First-principles data

Q: What does r2SCAN meta-GGA give for Al2PSb in Fdd2 (I-4 order)?
A: The computed band gap is 1.49 eV.

Task: estimate the HSE03 result for Sn2PbTe3 in P6322.
Answer: computed band gap 0.00 eV

Task: estimate the PBEsol-1/2 result for chalcopyrite copper indium telluride (cell and ions relaxed in r2SCAN+rVV10).
Answer: computed band gap 0.97 eV
Measurements on it find a band gap of 0.98 eV (chalcopyrite).

Q: What does HSE06 hybrid DFT give for Bi$_{2}$OS$_{2}$ in Ibam?
A: The computed band gap is 2.09 eV.
Experimentally, Bi2OS2 (P4/nmm) has an optical gap of 0.99 eV (from a Tauc plot that assumes a direct transition, at an unstated temperature, by diffuse reflectance, on a powder).

Task: estimate the mBJ result for InGaTeS in Pm (100% unlike-species pairs, Pm ordering).
Answer: computed band gap 1.31 eV

Q: What does r2SCAN meta-GGA give for ZrTiO$_{4}$ (zirconium titanate) in P2$_{1}$/c?
A: The computed band gap is 3.16 eV.
Experimentally, ZrTiO4 (alloy, Pbcn) has a band gap of 3.65 eV (diffuse reflectance at room temperature).

Task: estimate the GAM result for Hf$_{8}$Zn in I4/mmm.
Answer: computed band gap 0.00 eV

Q: What does HSE06 hybrid DFT give for ZnBr2·2H2O in Immm?
A: The computed band gap is 5.04 eV.

Q: What does r2SCAN meta-GGA give for HfZn$_{3}$Ga$_{3}$ in R-3m?
A: The computed band gap is 0.00 eV.

Task: estimate the HSE06 hybrid DFT result for Sr7GeN6 in Pbcn.
Answer: computed band gap 2.15 eV

Task: estimate the r2SCAN+U result for Li$_{4}$SrLa$_{15}$Co$_{4}$O$_{32}$ in C2.
Answer: computed band gap 1.38 eV

Q: What does DFT (PBEsol) give for Sr$_{4}$CaO$_{5}$ in I4/m?
A: The computed band gap is 3.26 eV.

Q: What does DFT-LDA give for V$_{2}$Mn in I4/mmm?
A: The computed band gap is 0.00 eV.

Task: estimate the HISS result for MoNi$_{2}$ in P6/mmm.
Answer: computed band gap 0.00 eV

Q: What does LAK give for Y2CuGa in Fm-3m?
A: The computed band gap is 0.00 eV.

Task: estimate the HSE06 hybrid DFT result for Y$_{2}$OBr$_{3}$ in C2/m.
Answer: computed band gap 1.47 eV